Calculations on MnCoSb₂ (Pmma) with r²SCAN yield a dNN(Co–Sb) of 2.58 angstrom and a first-neighbor distance r(Mn–Mn) of 2.69 angstrom.
With HSE06, we obtain for the Mn₂Pt₆Ni (001) surface (Fmmm) (17.4 Å film) (remark: not the ground state) a calculated E_gap of 0.00 eV.
With PBEsol+U, we obtain for BaMgOS (P6₃mc) (on the lattice of BaCdOS) a lowest zone-center optical phonon frequency (negative if imaginary) of 46.00 cm-1, an average high-frequency dielectric constant of 4.135, a zero-frequency electronic refractive index (directional average) of 2.033 and an extraordinary minus ordinary refractive index of -0.096.
Calculations on Sn₂GeSi (Fmm2) (-1% biaxial strain in the (100) plane) with r2SCAN+D3(BJ) yield an average DOS within approximately ±0.2 eV of the Fermi level of 0.073 states/eV per atom.
With r²SCAN, we obtain for PdTiF6 (R-3) (remark: without LO-TO splitting) a highest optical phonon frequency at Γ of 626 cm-1.
With GGA-PBEsol, we obtain for 8H-SiC a lowest zone-center optical phonon frequency (negative if imaginary) of 109.3 cm-1, an average high-frequency dielectric constant of 7.161, a zero-frequency electronic refractive index (directional average) of 2.676 and an extraordinary minus ordinary refractive index of 0.039. In experiments on SiC (3C, F-43m), the electronic permittivity is 6.52 (index squared extrapolated to zero photon energy, refractive index extrapolation). In experiments on SiC (6H, P63mc), the refractive index is 2.6894 (at 498 nm). In experiments on SiC (8-layer polytype, P63mc), the size of the birefringence is 0.0377 (doped, at 584 nm, interference fringes in a prism).
Calculations on MnCo₂PtN (P4/mmm) with r²SCAN yield a D(EF) with spin-orbit interaction of 0.53 per eV per atom and a binding energy per atom relative to free atoms (SOC included) of 4.75 eV atom⁻¹.
With r²SCAN, we obtain for Cd₂Ge₂AsP₃ (C2) an a-axis lattice thermal conductivity at 300 K (r2SCAN, phonon BTE) of 10.45 W/m-K, a b-axis lattice thermal conductivity at 300 K from the Boltzmann transport equation with r2SCAN of 9.90 W/m-K, a c-axis κ_lat at 300 K from first-principles Boltzmann transport (r²SCAN) of 11.10 W/m-K, a phonon mean free path at 50% cumulative lattice thermal conductivity at 300 K (BTE, r2SCAN) of 308.7 nm, an isotopically pure average lattice thermal conductivity at 300 K (r2SCAN, BTE) of 10.80 W/m-K and a proportion of heat-carrying phonon scattering due to four-phonon interactions in an r2SCAN BTE calculation at 300 K of 10.8 %.
With r2SCAN shifted to the HSE06 gap, we obtain for Ba₂BiGa₁₁O₂₀ (Cm) an index of refraction for b-polarized light (589 nm) of 1.87, a refractive index at 589 nm for light polarized at 23° to a of 1.87 and a refractive index at 589 nm at 41° to the c axis of 1.89.
Calculations on Cu₂MoO₅ (C2/m) with Boltzmann equation in r2SCAN+U (remark: without scattering by spins) yield a κL,max/κL,min at 300 K from the r²SCAN+U phonon BTE of 2.86, a lattice thermal conductivity along the least conductive direction at 300 K (BTE, r2SCAN+U) of 1.17 W/m-K and a κl,avg at T = 300 K from r²SCAN+U of 1.99 W/m-K.
Calculations on K3Eu(PO4)2 (P21/m) with r²SCAN yield a stiffness matrix element C11 of 92.6 GPa, a stiffness matrix element C12 of 24.3 GPa, a stiffness matrix element C13 of 31.7 GPa, a stiffness matrix element C22 of 107 GPa, a stiffness matrix element C23 of 35.3 GPa and a stiffness matrix element C33 of 139 GPa.
With r2SCAN+D3(BJ), we obtain for the La₃Zn₂Ga (100) surface (Cmmm) (7.8 Å film) (remark: doubtful) an average DOS within approximately ±0.2 eV of the Fermi level of 0.724 states/eV per atom.
Calculations on Ti2CoIr2AuAl2 (P-4m2) with r²SCAN yield a CIELAB lightness of 72, a redness (a*) of 3, a b* of -4 and a CIELAB chroma C* of 5.
Calculations on Sc₄Sb₃Se (Cmmm) with r²SCAN yield a superconducting transition temperature for μ* = 0.10 of 0.00 K and a superconducting transition temperature for μ* = 0.16 of 0.00 K.
Calculations on CsBaAcBr₆ (P3̄1c) with r2SCAN+rVV10 yield a Vzz at the Cs nucleus of 3.13 ×10²¹ V/m², an EFG asymmetry parameter η at the Cs site of 0.00, a magnitude of CQ(Cs) of 0.260 MHz, a highest zero-field quadrupole resonance frequency of the Cs nuclei of 0.056 MHz, a Vzz at the Ba nucleus of 3.10 ×10²¹ V/m² and an EFG asymmetry parameter η at the Ba site of 0.00.
With r2SCAN+U, we obtain for CeCm₃(PO₄)₄ (Cm) a net magnetic moment of 6 μB per formula unit and a spontaneous magnetization of 0.22 T.